Simulation summary

TiNbO<sub>4</sub> (space group No. 109) | r²SCAN+U (remark: has imaginary modes; without LO-TO splitting) | top zone-centre optical mode 817 cm⁻¹
Sb4S3Te3 (space group Cm) | PET-OMat-S+D3(BJ) (machine-learned potential) (remark: without LO-TO splitting) | top zone-centre optical mode 235 cm⁻¹
PdNiAu6 (space group I4/mmm) | r2SCAN meta-GGA (remark: without LO-TO splitting) | top zone-centre optical mode 193 cm⁻¹
BaGeF<sub>6</sub> (space group No. 166) | r2SCAN meta-GGA (remark: has imaginary modes; without LO-TO splitting) | top zone-centre optical mode 627 cm⁻¹
sphalerite (ZnS) | BEEF-vdW (remark: without LO-TO splitting) | top zone-centre optical mode 252 cm⁻¹ [observed: highest zone-centre phonon = 276.9 cm⁻¹ (inelastic neutron scattering at room temperature)]
Rb2KTl3Cl6 (space group C2/m) | r²SCAN+rVV10 (remark: without LO-TO splitting) | top zone-centre optical mode 157 cm⁻¹
NiPdF<sub>6</sub> (space group No. 148) | r²SCAN+U (remark: without LO-TO splitting) | top zone-centre optical mode 577 cm⁻¹
LiTiO(AsO<sub>4</sub>) (space group No. 62) | r2SCAN meta-GGA (remark: without LO-TO splitting) | top zone-centre optical mode 973 cm⁻¹
β-BiFeO<sub>3</sub> | r²SCAN+U (remark: has imaginary modes; without LO-TO splitting) | top zone-centre optical mode 616 cm⁻¹ [observed: BiFeO3 (R3c): highest zone-centre phonon = 598.84 cm⁻¹ (E mode, highest Raman-active mode)]
Ca<sub>2</sub>AuCuP<sub>2</sub> (space group No. 187), -0.5% isotropic strain within the (10-10) plane | DFT (PBEsol) (remark: without LO-TO splitting) | top zone-centre optical mode 310 cm⁻¹
BaPb<sub>3</sub>Se<sub>4</sub> (space group No. 65), in the SrPb<sub>3</sub>Se<sub>4</sub> lattice | PET-MAD-S 1.6 (machine-learned potential) (remark: without LO-TO splitting) | top zone-centre optical mode 161 cm⁻¹
PtPbS<sub>2</sub>Se (space group No. 12), in the PtGeS<sub>2</sub>Se lattice | rVV10 (remark: doubtful: a control may not isolate what it is meant to, or may not be quite as described; without LO-TO splitting) | top zone-centre optical mode 357 cm⁻¹
YRh<sub>2</sub>B<sub>2</sub>C (space group No. 139) | r2SCAN meta-GGA (remark: without LO-TO splitting) | top zone-centre optical mode 1270 cm⁻¹
SnTiTe<sub>4</sub> (space group No. 10), P = 1.5 GPa | optB88-vdW (remark: without LO-TO splitting) | top zone-centre optical mode 234 cm⁻¹
AgGa5Se8 (space group C2) | r2SCAN meta-GGA (remark: without LO-TO splitting) | top zone-centre optical mode 275 cm⁻¹
CO2 (space group P42/mnm) | DFT-LDA (remark: without LO-TO splitting) | top zone-centre optical mode 2386 cm⁻¹ [observed: CO2 (alpha-CO2 (cubic), Pa-3): highest zone-centre phonon = 2344 cm⁻¹ (film, 65 K, infrared transmission spectroscopy)]
SrGeP2O8 (space group C2/m) | r2SCAN meta-GGA (remark: without LO-TO splitting) | top zone-centre optical mode 1208 cm⁻¹
YBiO<sub>2</sub>I<sub>2</sub> (space group No. 99) | rVV10 (remark: without LO-TO splitting) | top zone-centre optical mode 450 cm⁻¹
ScInN<sub>2</sub> (space group No. 59), P = 4 GPa | r2SCAN meta-GGA (remark: without LO-TO splitting) | top zone-centre optical mode 597 cm⁻¹
MgLaGe<sub>2</sub> (space group No. 123) | MACE-MPA-0 (machine-learned potential) (remark: without LO-TO splitting) | top zone-centre optical mode 202 cm⁻¹
TiAg2BeSe4 (space group #121) | r²SCAN+D3(BJ) (remark: without LO-TO splitting) | top zone-centre optical mode 431 cm⁻¹
Mg<sub>3</sub>Cu<sub>2</sub>Se<sub>5</sub> (space group No. 166) | MACE-MPA-0 (machine-learned potential) (remark: without LO-TO splitting) | top zone-centre optical mode 286 cm⁻¹
LuAl2N3 (space group Imm2) | r2SCAN meta-GGA (remark: without LO-TO splitting) | top zone-centre optical mode 702 cm⁻¹
Au<sub>2</sub>CdGeSe<sub>2</sub>Te<sub>2</sub> (space group No. 42) | SevenNet-0 (machine-learned potential) (remark: without LO-TO splitting) | top zone-centre optical mode 186 cm⁻¹
SrCu2Te2 (space group I4/mmm), +1.2% uniaxial strain along [100] | r2SCAN meta-GGA (remark: without LO-TO splitting) | top zone-centre optical mode 142 cm⁻¹
PbNb<sub>2</sub>O<sub>6</sub> (space group No. 146) | r2SCAN meta-GGA (remark: has imaginary modes; without LO-TO splitting) | top zone-centre optical mode 917 cm⁻¹
MgNi2Ga (space group P63/mmc) | PET-OMat-S (machine-learned potential) (remark: without LO-TO splitting) | top zone-centre optical mode 322 cm⁻¹
Ca<sub>4</sub>GeN<sub>4</sub> (space group No. 14) | r2SCAN meta-GGA (remark: without LO-TO splitting) | top zone-centre optical mode 687 cm⁻¹
Pd<sub>5</sub>Pt (space group No. 123) | EAM (force field) (remark: without LO-TO splitting) | top zone-centre optical mode 209 cm⁻¹
Zr<sub>3</sub>AlC (space group No. 221), in the Ti<sub>3</sub>AlC lattice | PET-OMat-S (machine-learned potential) (remark: without LO-TO splitting) | top zone-centre optical mode 821 cm⁻¹
Ga<sub>3</sub>Al<sub>3</sub>N<sub>5</sub>Sb (space group No. 25) | SevenNet-0 (machine-learned potential) (remark: without LO-TO splitting) | top zone-centre optical mode 666 cm⁻¹
TiAlC2 (space group P4/mmm), on the lattice of HfAlC2 | DFT (PBEsol) (remark: without LO-TO splitting) | top zone-centre optical mode 510 cm⁻¹